r²SCAN+U gives ZrMnF6 (P4_2/m) a largest atomic moment of 4.27 μB, a magnetisation of 0.00 T and a lead of parallel spins over the best other order of -1 meV per magnetic atom.

r²SCAN+rVV10 gives CsCoO2 (Fd-3m) (remark: the magnetic order is undecided) a largest atomic moment of 2.77 μB and a lead of parallel spins over the best other order of -239 meV per magnetic atom. When CsCoO2 (Cmce) is measured, the ordered moment is 2.628 μB (for Co, 300 K, neutron powder diffraction).